Simulation summary

1. AgFeZr2F11 (C2/m): r2SCAN+rVV10 largest spin moment on one atom 3.570 μB
2. Ta2NiO6 (Cmmm): rMS-RPBEl (remark: not the ground state) largest spin moment on one atom 1.648 μB; vs experiment: Ta2NiO6 (P42/mnm): ordered moment = 1.93 μB (for Ni, at 2 K, by neutron diffraction, on a powder)